GW (G0W0 from r²SCAN) run on tetragonal S2Si finished: theoretical minimum direct band gap = 4.99 eV, quasiparticle residue at the top of the valence band = 0.77, Z factor at the conduction band edge = 0.81
r²SCAN+D3(BJ) run on AlCu2InS2Se2 in C2, No. 5, neutral Al vacancy defect (Vac_Al), calculated in a cell of 32 atoms (remark: doubtful: the moment doesn't fit the electron count, so bands are partly filled on this k-mesh) finished: net μ_spin per cell = 0.675 μ_B, maximum site-projected spin moment = 0.057 μ_B
r²SCAN, with independent particles run on GeIrO4 in Cmmm, No. 65 finished: extinction coefficient κ of the film at a wavelength of 193 nm = 1.18, film refractive index at 193 nm = 2.53, thickness for OD 3 at 193 nm = 88 nm
r2SCAN meta-GGA run on Fe5Rh6V in P2/m, No. 10 finished: shortest Fe–Rh bond length = 2.57 angstrom, shortest V–Rh bond length = 2.61 angstrom
r2SCAN meta-GGA run on AgBiO2 in C2/m (remark: without LO-TO splitting) finished: top zone-centre optical mode = 590 1/cm
HSE06+SOC run on CdNaSb in Pnma, No. 62 finished: S_undoped(300 K) = -392 μV/K, S_undoped(600 K) = -268 μV/K, S_undoped(900 K) = -202 μV/K
DD-PBE0 run on Ga4GePb4S12 in P-421c, No. 114, ε_biax = +3.6% in the (001) plane, all other strains zero finished: theoretical Eg (direct) = 3.563 eV [expt.: unstrained Ga4GePb4S12 (P-421c): band gap 2.28 eV (optical absorption edge)]
DFT (PBEsol) run on RuSi in Pnma, No. 62 finished: total magnetic moment per atom = 0.00 μB/atom